Simulation summary

1. orthorhombic barium aluminum bismuth antimonide Ba<sub>2</sub>AlBiSb [Pmmn, #59]: r2SCAN+rVV10 degree of spin polarisation at the Fermi energy 5 %
2. hexagonal Y<sub>7</sub>Ni<sub>3</sub> intermetallic [P6<sub>3</sub>mc, #186]: r2SCAN meta-GGA local magnetic moment on Ni 0.05 μ_B
3. monoclinic Co(H<sub>2</sub>PO<sub>4</sub>)<sub>2</sub>·2H<sub>2</sub>O [P2<sub>1</sub>/c, #14]: HSE06 hybrid DFT calculated E<sub>g</sub> 5.12 eV
4. tetragonal zinc tin selenide Zn<sub>2</sub>SnSe<sub>4</sub> [I-4, #82], vacancy on the Zn sublattice (V<sub>Zn</sub>), site 2a at 0 0 0: HSE06 hybrid DFT (remark: further charges may be stable) (0/2-) CTL above the VBM 0.90 eV, (0/2-) CTL below the CBM 0.87 eV
5. monoclinic barium cerium beryllium selenide BaCeBeSe<sub>4</sub> [P2<sub>1</sub>/m, #11]: r2SCAN+rVV10 orbital-resolved DOS at E<sub>F</sub> for Ba 5d (eV⁻¹ per Ba atom) 0.009, orbital-resolved DOS at E<sub>F</sub> for Ce 5d (eV⁻¹ per Ce atom) 0.022, orbital-resolved DOS at E<sub>F</sub> for Ce 4f (eV⁻¹ per Ce atom) 2.34, orbital-resolved DOS at E<sub>F</sub> for Se 4p (eV⁻¹ per Se atom) 0.074
6. TiO<sub>2</sub> (001) (anatase type) with a Pd (111) overlayer: r2SCAN+rVV10 (remark: this method failed a lab check: a work of adhesion's change between two substrates) reversible work per unit area to separate the interface into two free surfaces 1.35 J/m^2, effective work of adhesion min(W<sub>sep</sub>, 2γ_metal) 1.35 J/m^2, contact angle 107 °
7. hexagonal yttrium vanadium oxide YVO<sub>3</sub> [P6<sub>3</sub>cm, #185]: r2SCAN+U largest spin magnetic moment in an atom-centered sphere 1.44 μ_B, mean spin-splitting energy over the uppermost 1 eV of the occupied bands 0.023 eV, mean spin-splitting energy over the first 1 eV of the unoccupied bands 0.019 eV, energy of the lowest competing magnetic order relative to the lowest altermagnetic order 0.0 meV per magnetic atom; vs experiment: YVO3 (Pnma): ordered moment 1.72 μB (for V, at 10 K, by neutron diffraction, on a single crystal)
8. cubic indium gallium fluoride In<sub>3</sub>GaF<sub>6</sub> [Fm-3m, #225]: r2SCAN meta-GGA energy spacing of the two uppermost valence bands 1.59 eV
9. NbWCo4 [F-43m]: DFT-LDA magnetic moment 0.20 Bohr magnetons per atom
10. tetragonal TaTi<sub>2</sub>Al<sub>4</sub> intermetallic [I4/mmm, #139]: PET-MAD-S 1.6 (machine-learned potential) ΔE<sub>f</sub> -0.30 eV atom⁻¹
11. orthorhombic Hf<sub>2</sub>Mn<sub>2</sub>In intermetallic [Cmmm, #65]: r2SCAN + SOC magnetocrystalline anisotropy K 4.10 MJ/m³, magnetocrystalline energy 1.2 meV per magnetic atom
12. cubic Ti<sub>6</sub>PtBi intermetallic [Pm-3, #200]: r2SCAN meta-GGA magnetic moment 0.00 Bohr magnetons per atom
13. Re(0001) on LaAlO3(11−20) (rhombohedral perovskite structure): r2SCAN+rVV10 film–substrate separation 1.78 Å
14. α-quartz silicon dioxide, F–H complex (F<sub>i</sub>–H<sub>i</sub>): HSE06 hybrid DFT (remark: F_i(+1) can rearrange into a lower defect; F_i can rearrange into a lower defect) pairing energy (E<sub>F</sub> at the VBM, > 0 is attractive) -0.50 eV
15. tetragonal Sr<sub>2</sub>CaPt<sub>4</sub>In<sub>3</sub> intermetallic [P-4m2, #115]: r2SCAN meta-GGA spectral reflectance R(λ) at 450 nm 38 %, spectral reflectance R(λ) at 550 nm 53 %, spectral reflectance R(λ) at 633 nm 58 %, spectral reflectance R(λ) at 650 nm 58 %
16. monoclinic Ga<sub>2</sub>SrGe<sub>2</sub>O<sub>8</sub> [P2<sub>1</sub>/c, #14], Ga on the Ge site (Ga<sub>Ge</sub>), site 4e at 0.06 0.08 0.74: r2SCAN with HSE06 band edges no-phonon line energy for electron trapping by the defect in charge state 0 3.09 eV, Franck–Condon shift for electron capture at charge 0 1.24 eV, mean energy of the phonons coupled to electron capture by a center of charge 0 53 meV, Huang–Rhys factor (lower bound) for electron capture in the 0 charge state 23.5, classical barrier for electron capture by multiphonon emission at a center of charge 0 0.69 eV, peak emission energy E<sub>em</sub> for electron capture at charge 0 (if radiative) 1.85 eV
17. Hf4SiC2As [P-6m2]: r2SCAN meta-GGA unscreened intraband plasma energy 3.55 eV, smallest principal value of unscreened ħω_p 2.12 eV, lowest plasmon energy 20.06 eV, −ε<sub>1</sub>/ε<sub>2</sub> at 633 nm 0.03, solar absorptivity of the opaque material 47 %, visible transmittance T<sub>vis</sub> at a film thickness of 10 nm 29 %
18. orthorhombic perovskite lanthanum yttrium oxide, vacancy on the O sublattice (V<sub>O</sub>), site 8d at 0.19 0.57 0.69, in the growth that favours it most: r2SCAN with HSE06 band edges (remark: further charges may be stable) formation energy (E<sub>F</sub> = E<sub>g</sub>/2) -0.52 eV
19. Ca5Bi3O12 [P-62m]: r2SCAN meta-GGA bulk modulus 107 GPa
20. C15H9F3O2 [P21]: r2SCAN+rVV10 formation energy relative to the convex hull 294 meV per atom, cohesive energy 5.32 eV atom⁻¹, density 1.57 g/cm^3
21. orthorhombic manganese iron germanide MnFeGe [Pnma, #62]: r2SCAN meta-GGA ΔE<sub>f</sub> -0.08 eV atom⁻¹
22. cubic HfTaRu<sub>2</sub> intermetallic [Fm-3m, #225]: r2SCAN meta-GGA orbital-resolved DOS at E<sub>F</sub> for Hf 5d (eV⁻¹ per Hf atom) 0.40, orbital-resolved DOS at E<sub>F</sub> for Ta 5d (eV⁻¹ per Ta atom) 0.78, orbital-resolved DOS at E<sub>F</sub> for Ru 4d (eV⁻¹ per Ru atom) 0.84
23. Ba3Ca2Bi3 [P63/mcm]: r2SCAN+rVV10 density of states at the Fermi energy including spin-orbit interaction 0.011 per eV per atom
24. tetragonal TiPtNiZn intermetallic [I-4m2, #119], -2.25% uniaxial strain along [100]: GGA-PBEsol lowest ω<sub>opt</sub>(Γ) (< 0 if imaginary) 144.8 1/cm
25. alpha-calcium pentafluoroaluminate: r2SCAN meta-GGA bulk modulus 86 GPa
26. I4/mcm Nb5Ge3(110) on Pnma SrH2(100): r2SCAN+rVV10 shortest distance across the interface 1.92 Å, interface dipole Δ 1.27 eV
27. CrNbF6 [I4/mmm]: r2SCAN+U Néel temperature T<sub>N</sub> 77 K, T<sub>MF</sub> 111 K, Curie-Weiss temperature θ<sub>CW</sub> -41 K, magnon bandwidth 56 meV, max. magnon speed 5.1 km/s, smallest spin wave velocity 3.4 km/s
28. CaRhP2O7 [Imma]: r2SCAN meta-GGA minimum phosphorus–oxygen bond distance d<sub>min</sub> 1.48 Å, minimum rhodium–oxygen bond distance d<sub>min</sub> 2.03 Å, minimum calcium–oxygen bond distance d<sub>min</sub> 2.32 Å
29. monoclinic GaCsHP<sub>3</sub>O<sub>10</sub> [C2, #5]: r2SCAN meta-GGA (remark: has imaginary modes; without LO-TO splitting) highest phonon wavenumber at q = 0 (without LO–TO splitting) 1346 1/cm
30. monoclinic K<sub>3</sub>Fe<sub>5</sub>P<sub>6</sub>O<sub>24</sub> [C2/c, #15]: r2SCAN+U O 2p electron count per atom (filled states) 5.1, O 2p-band center vs. VBM (occupied states) -3.07 eV
31. Ag4Au8Sb [Pmm2]: r2SCAN meta-GGA Ag 4d electron count per atom (filled states) 9.9, mean energy of the filled silver 4d states measured from the Fermi level -4.55 eV, Au 5d electron count per atom (filled states) 9.8, mean energy of the filled gold 5d states measured from the Fermi level -4.23 eV, Sb 5s electron count per atom (filled states) 1.8, mean energy of the filled antimony 5s states measured from the Fermi level -9.37 eV
32. ullmannite-type IrSbSe: r2SCAN shifted to the HSE06 gap coefficient of direct absorption for 589 nm light 2.6 per μm, ideal PCE at 0.5 μm absorber thickness (direct transitions only) 19.3 %